1. CoN2 in P-3m1, on the lattice of CoO2: vdW-DF-cx calculated band gap Eg 0.00 eV
2. AlB2-type yttrium diboride: PBEsol K0 173 GPa
3. CeHgAsN in P4/nmm: r2SCAN mass density 9.07 g/cm3, atomization energy per atom 3.90 eV/atom
4. TlNiCl3 in P63/mmc: r2SCAN+U calculated band gap Eg 3.22 eV
5. indium metal in I4/mmm: AM05 mean density of states in a window of roughly ±0.2 eV centred on EF 0.449 states/eV per atom, mean magnitude of the group velocity on the Fermi surface 15.16 10⁵ m/s, polarization-averaged intraband plasma energy 10.76 eV, intraband plasma frequency ωp (E ∥ ab) 10.93 eV, c-axis unscreened plasma energy 10.39 eV, directionally averaged resistivity–mean free path product 6.921 10⁻¹⁶ Ω m²; vs measured: plasma energy 10.9 eV (unrestricted Drude plus two-Lorentz fit)
6. delta-Ni2Al3: PBE mean density of states in a window of roughly ±0.2 eV centred on EF 0.262 states/eV per atom
7. (11-20)-oriented Pb2TeS surface in R-3m, 4.4 Å film: r2SCAN surface formation energy 0.20 J/m^2
8. cubic BAs in F-43m: PBE+D3(BJ) calculated band gap Eg 1.23 eV; vs measured: band gap 1.82 eV (zincblende)
9. Na2LuO2 in R-3m: r2SCAN+rVV10, for the best-conducting or the mean polarisation photon energy at which the interband ε2 reaches 1 for the best-conducting or the mean polarization 5.49 eV, first plasmon energy Ep (best-conducting or mean polarisation) 2.26 eV
10. AlB2-type titanium diboride in P6/mmm: PBEsol K0 265 GPa; vs measured: bulk modulus 260 GPa (powder, high-pressure X-ray diffraction)
11. LiAgBr2 in I-42d: r2SCAN+rVV10 mass density 4.26 g/cm3, atomization energy per atom 2.98 eV/atom
12. K3BF6 in I4/m: r2SCAN0 formation energy from the elements -2.87 eV/atom
13. rock-salt BaS in Fm-3m: PBEsol isotropic shear modulus μ (Hill approximation) 25.96 GPa, Young's modulus (Voigt–Reuss–Hill average) 65.66 GPa, C11 104.4 GPa, C12 17.56 GPa, C44 18.15 GPa, maximum zone-centre vibrational frequency of the computational cell 173.2 cm⁻¹
14. BaSrMg4Sb4 in P-3m1, face: (0 1 2), atoms: as cut: a search for surface states (r2SCAN) calculated combined extension of occupied and unoccupied surface states into the gap 0.00 eV, calculated energy by which filled surface states extend into the bandgap 0.00 eV, calculated extent of unoccupied surface states into the band gap 0.00 eV
15. hcp Mg in P63/mmc, +0.5% biaxial strain in the (0001) plane: SevenNet-l3i5 (machine-learned potential) (remark: without LO-TO splitting) highest-frequency Γ mode without LO–TO splitting 217 cm⁻¹; vs measured: unstrained Mg (hcp, P63/mmc): highest zone-centre phonon 7.23 THz (290 K, Γ3+ mode, from force-constant fit to measured phonon data)
16. ZrGeO4 in Cmmm, (010) surface, 13.5 Å film: PBE surface electron affinity 6.07 eV
17. RuPtBe2 in Fm-3m, wavelength: 633, thickness: 10: PBEsol lowest plasma energy Ep over electric-field directions 7.79 eV, power reflection coefficient at 633 nm 63 %, plasmonic quality factor −ε1/ε2 at 633 nm 0.78, lightness in CIE L*a*b* colour space 77, CIELAB a* 9, b* value 12
18. CaIn2 in P63/mmc: PW91 calculated band gap Eg 0.00 eV
19. Ti3C2N in P63/mmc: r2SCAN formation energy from the elements -1.26 eV/atom
20. PbTaS3 in Pma2: r2SCAN+rVV10 formation energy from the elements -0.96 eV/atom
21. magnesium carbodiimide in R-3m: PBE directional harmonic mean hole mass ⟨1/mh*⟩⁻¹ 1.248 m0
22. TiCuAl in Amm2, no spin: r2SCAN K0 137 GPa
23. LaCu5P3 in Cmcm: r2SCAN mass density 6.79 g/cm3, E_compound − E_competing phases -5 meV atom⁻¹, atomization energy per atom 4.24 eV/atom, N(EF) 0.25 per eV per atom
24. Ru2RhPt in I4/mmm: r2SCAN (remark: without LO-TO splitting) highest-frequency Γ mode without LO–TO splitting 220 cm⁻¹